Computed values

| Crystal | Space group | System | Functional | V/N [A^3/atom] | lab value |
|---|---|---|---|---|---|
| Lu₂Ru₃Si₅ | P4/mnc | - | DFT (r2SCAN) | 15.5 | volume 15.69 Å³/atom (diffraction) |
| LiScZrS4 | Imma | - | DFT (r2SCAN) | 21.4 | - |
| CoGaTaS₅ | P2₁/m | - | r2SCAN+rVV10 | 19.0 | - |
| Sr₂AgAs | R-3m | - | DFT (r2SCAN) | 34.2 | - |
| Bi₇Cu₁₆NbO₃₂ | C2 | - | r2SCAN+U | 11.4 | - |
| RbBiCu₂F₈ | I422 | - | r2SCAN+U | 15.0 | - |
| Tb2OsAl4Si2 | I4/mmm | - | DFT (r2SCAN) | 19.0 | - |
| SbSBr | C2/m | at 8 GPa | HSE06+D3 | 22.1 | SbSBr (Pnma) at ambient pressure: volume 26.01 Å³/atom (diffraction) |
| Hf₄W₂C₃P₃ | C2/c | - | DFT (r2SCAN) | 14.1 | - |
| YSc₂InN₄ | P4/mmm | biaxial ε∥ = -1%, (001) plane | MACE-MPA-0 (machine-learned potential) | 12.5 | - |
| TiTa₇ | P4/mmm | uniaxially strained by -1% along [001] | DFT-PBEsol | 17.5 | - |
| In₄Hf₂PbO₁₂ | P1 | - | DFT-PBEsol | 12.5 | - |